compound; symmetry; case; method; volume [Å³/atom]; observed
Pd4NiCu3; P4/mmm; -; DFT (PBEsol); 13; -
lithium selenide LiSe8; P-1; -; r2SCAN+D3(BJ); 26; -
copper palladium platinum oxide Cu3Pd2PtO6; Pmna; -; DFT (r2SCAN); 12; -
scandium zirconium phosphide Sc2ZrP; Cmcm; -; DFT (r2SCAN); 20; -
Ca2Rh4InSn3; P-4m2; -; DFT (r2SCAN); 21; -
YRhGe2; R-3m; -; DFT (r2SCAN); 19; -
lanthanum monotelluride; P6_3/mmc; -; r2SCAN+rVV10; 34; LaTe (Fm-3m): volume = 33.32 Å³/atom (diffraction)
CaRh2TlPb intermetallic; I4mm; under 5 GPa; DFT (PBEsol); 21; -
TaVW2; Fm-3m; -; DFT (PBEsol); 15; -
Co4As3PSeS3; R3; -; hybrid DFT (HSE06); 14; -
LaSnSb; Cmcm; -; r2SCAN+rVV10; 29; -
KLiSn2Cl6; P1; -; r2SCAN+rVV10; 29; -
Ga2 S1 Te1; R3m; -2% [1-100] uniaxial strain; PBEsol+D3; 25; -
Zn2Ga6Al intermetallic; R3; -; DFT (r2SCAN); 18; -
TaNb2Sn intermetallic; Ama2; -; DFT (r2SCAN); 19; -
B8 Br6 P4; P-1; -; r2SCAN+rVV10; 24; -
SrCa2Al4; Immm; -; DFT (r2SCAN); 27; -
scandium iron cobalt boride ScFeCoB2; I-4m2; -; DFT (r2SCAN); 10; -
calcium chromium nitride Ca5CrN5; C2/m; -; r2SCAN+rVV10; 18; -
ZrTa2Ge3; P21/c; -; DFT (r2SCAN); 18; -
La1 P1 S4; P2_1/m; -; r2SCAN+rVV10; 25; -
Tm2Os3Ga10; P4/mbm; -; DFT (r2SCAN); 16; -
bismuth platinate pyrochlore; -; -; DFT (r2SCAN); 13; volume = 12.68 Å³/atom (diffraction)
silver chromium sulfide AgCr2S4; C2/m; -; DFT (r2SCAN); 18; -
Mg4NiTl; I422; -; r2SCAN+rVV10; 20; -
Ag2NiAu intermetallic; P4/mmm; under 6 GPa; HISS+SOC; 15; -
gold tin telluride AuSnTe4; P2/m; -; r2SCAN+rVV10; 32; -
hafnium ruthenium carbide Hf4Ru12C3; P4/mmm; -; DFT (r2SCAN); 14; -
Cl1 Co1 O3 Sr2; P4/nmm; spin polarisation off; hybrid DFT (HSE06); 15; Cl1 Co1 O3 Sr2 (P4/nmm): volume = 15.57 Å³/atom (diffraction)
La2 Nb2 O9 Si1; C2/m; -; SevenNet-0 (machine-learned potential); 13; -
yttrium iridium arsenide YIrAs; I4_1md; -; DFT (r2SCAN); 20; -
zirconium arsenide Zr3As4; I-43d; -; SCAN; 19; -